Simulation summary

Calculations on K$_2$TiCl$_4$F (space group P4/mmm) with r2SCAN+U+rVV10 yield a distance to the next valence band of its spin of 1.55 eV. With HSE06 hybrid DFT, we obtain for PbMg$_2$H$_6$ (space group P4/mmm) a lowest optical phonon at the zone centre (negative if imaginary) of -160.4 cm⁻¹. Calculations on Ba$_2$LaZrO$_6$ (space group C2/m) (uniaxial strain ∥ [010]: -0.8%) with r2SCAN meta-GGA yield a lowest optical phonon at the zone centre (negative if imaginary) of 67.44 cm⁻¹. With HSE06 with spin–orbit coupling, we obtain for In0.375Al0.625P/In0.75Al0.25P on GaAs(001) an electron barrier from the first layer into the second of 0.126 eV, a hole barrier from the first layer into the second of -0.265 eV, a computed first layer's gap of 2.141 eV and a computed second layer's gap of 2.002 eV. With r2SCAN+rVV10, we obtain for Rb$_3$NbPo$_4$ (space group I-43m) a field gradient Vzz (Rb) of -4.55 ×10²¹ V/m², a field gradient's asymmetry (Rb) of 0.00, a quadrupole coupling size (Rb) of 14.7 MHz, a highest NQR line (Rb) of 7.34 MHz, a field gradient Vzz (Nb) of 0.00 ×10²¹ V/m² and a field gradient Vzz (Po) of 11.2 ×10²¹ V/m². Calculations on FePt3Mg2 (space group P4/mmm) with DFT (PBEsol) (remark: without LO-TO splitting) yield a top optical phonon of 333 cm-1. With r2SCAN meta-GGA, we obtain for half-Heusler HfCoBi (temperature: 600 K) a frequency below which heat is carried (50%) of 79 cm-1 and a frequency below which heat is carried (90%) of 128 cm-1. With r2SCAN+rVV10, we obtain for R-3m PdCoO2(0001) on Pnna SnWO4(010) a shortest distance across of 2.10 Å and an interface dipole of 3.80 eV. Calculations on GdY$_3$O$_6$ (space group C2) (temperature: 600 K) with r2SCAN meta-GGA yield a lattice thermal conductivity (a) of 4.7 W/(m K), a lattice thermal conductivity (b) of 4.9 W/(m K) and a lattice thermal conductivity (c) of 4.8 W/(m K). Calculations on TaCoB (space group Pmmn) with r2SCAN meta-GGA yield a bulk modulus of 284 GPa. Calculations on KTe$_2$F$_9$ (space group P-1) with r2SCAN+rVV10 yield an elastic constant (C44) of 14.3 GPa, an elastic constant (C55) of 12.7 GPa, an elastic constant (C66) of 14.2 GPa, an elastic constant (C14) of 3.6 GPa, an elastic constant (C15) of 3.8 GPa and an elastic constant (C16) of -1.4 GPa. With r2SCAN meta-GGA, we obtain for CuAuSe3 (space group Pnma) a bulk modulus of 39 GPa. With HSE06 hybrid DFT, we obtain for MoB (space group I41/amd) a computed band gap of 0.00 eV. Experiment gives it a band gap of 0 eV (α, metallic, no gap). Calculations on sodium aluminum carbonate hydroxide (space group Imma) with r2SCAN meta-GGA yield an energy above hull of 0.0 meV/atom, a cohesive energy of 5.09 eV/atom and a density of 2.45 g/cm³. Measurements on NaAl(CO3)(OH)2 (Imma) find a density of 2.44 g/cm³ (dawsonite, specific gravity). Calculations on SnSbO$_2$Br (space group Cmcm) with HSE06 hybrid DFT yield a computed band gap of 2.24 eV. Calculations on NaTlCaF$_6$ (space group P4$_2$nm) with r2SCAN meta-GGA yield a nearest neighbours (Tl–F) of 2.17 Å, a nearest neighbours (Ca–F) of 2.24 Å and a nearest neighbours (Na–F) of 2.26 Å. Calculations on Ba$_3$Mg$_2$Zn (space group P4/mmm) with r2SCAN meta-GGA yield a shear modulus of 12.4 GPa, a Young's modulus of 30.3 GPa, a Poisson ratio of 0.22, a density of 3.73 g/cm³, a hydrostatic bulk modulus of 18.2 GPa and a universal anisotropy index of 1.0. With r2SCAN meta-GGA, we obtain for Cu$_2$MgO$_4$ (space group I4$_1$/a) a hole mass (in the ab plane) of 5.6 m_e and a hole mass (along c) of 4.3 m_e. With r2SCAN+rVV10 with HSE06 band edges, we obtain for P42/mnm GeO2(110) on I-42d CuGaSe2(101) a valence offset (film less substrate) of -3.27 eV and a conduction offset (film less substrate) of -0.89 eV. Calculations on the (110) Co$_3$Ga$_2$Al surface (space group P4/mmm) (terminated by Co$_3$Ga$_2$Al over Co$_3$Ga$_2$Al) with r2SCAN meta-GGA yield a moment within spheres of topmost atoms (Co) of 1.31 μB. With r2SCAN+rVV10, we obtain for Ba$_8$IrZn$_2$ (space group C2/m) a computed band gap with spin-orbit coupling of 0.00 eV. With r2SCAN meta-GGA, we obtain for Rb$_3$LiCd$_2$H$_8$ (space group P-3m1) a computed least direct gap of 4.49 eV. Calculations on the (0001) 6R-tantalum(IV) sulfide surface (terminated by S over Ta, S and S) with r2SCAN+rVV10 yield a work function of 5.20 eV. Experimentally, TaS2 (P63/mmc) has a work function of 5.6 eV. Calculations on the (001) surface of Ba4Ru3O10 (space group Cmce) (ending in half a plane of O over RuO2, from the bulk band edges) with r2SCAN meta-GGA yield a surface ionization energy of 4.30 eV.